{"formula": "AuZr2O2", "sg": "I4/mmm", "xc": "r²SCAN", "unscreened plasma energy of free electrons [eV]": 4.10, "least unscreened plasma energy over polarisations [eV]": 2.51, "lowest plasmon [eV]": 2.67, "width of clear window above plasmon [eV]": 0.00, "plasmonic quality −ε1/ε2 at 633 nm": 0.57, "sunlight absorbed by an opaque piece [%]": 49}
{"formula": "BeSiN2", "sg": "Pmc21", "case": "temperature: 300, grain: 20", "xc": "Boltzmann equation in r2SCAN", "mean lattice thermal conductivity at 300 K by the Boltzmann equation in r2SCAN [W/(m K)]": 195.37, "lattice thermal conductivity in its worst direction at 300 K by the Boltzmann equation in r2SCAN [W/(m K)]": 141.76, "ratio of the best direction's lattice thermal conductivity to the worst's at 300 K by the Boltzmann equation in r2SCAN": 1.94, "mean width of the phonons, as a share of their frequency, at 300 K by the Boltzmann equation in r2SCAN [%]": 0.15, "share of the lattice thermal conductivity that is tunnelling between modes at 300 K by the Boltzmann equation in r2SCAN [%]": 0.05, "mean lattice thermal conductivity in r2SCAN at 300 K in grains of 20 nm [W/(m K)]": 29.8}
{"formula": "ordered ZnS0.5Se0.5", "sg": "Cm", "case": "uniaxially strained by +1% along [100]", "xc": "PBEsol", "mean electron effective mass [m_e]": 0.13}
{"formula": "Sc3Bi2", "sg": "P4/m", "xc": "r2SCAN+rVV10", "net magnetic moment [μB/atom]": 0.3}
{"formula": "rocksalt InSe", "sg": "Fm-3m", "case": "uniaxially strained by +3% along [001]", "xc": "HSE06", "remark": "without LO-TO splitting", "highest zone-center phonon frequency [cm-1]": 104, "experiment": "unstrained InSe (gamma (layered), R3m): highest zone-centre phonon 227 cm⁻¹ (Raman)"}
{"formula": "RaSrMgSb2", "sg": "Cmc2_1", "xc": "r2SCAN+rVV10", "energy above hull [meV/atom]": 0.0, "cohesive energy [eV/atom]": 3.33, "density [g/cm³]": 5.30, "formation energy with spin-orbit coupling [eV/atom]": -1.125}
{"formula": "Mo2MnFe3", "sg": "P6_3/mmc", "xc": "r²SCAN", "plasma frequency [eV]": 2.66, "rms Fermi velocity [×10⁵ m/s]": 2.11, "resistivity times mean free path [×10⁻¹⁶ Ω m²]": 15.9, "lowest plasma frequency [eV]": 2.12, "highest plasma frequency [eV]": 2.89, "resistivity times mean free path along best axis [×10⁻¹⁶ Ω m²]": 13.5}
{"formula": "Ca6Cr2N6H", "sg": "R-3", "xc": "r²SCAN", "bulk over shear modulus": 1.38, "longitudinal sound speed [km/s]": 7.45, "transverse sound speed [km/s]": 4.52, "mean sound speed [km/s]": 5.00, "Debye temperature [K]": 614, "minimum lattice thermal conductivity [W/(m K)]": 1.6}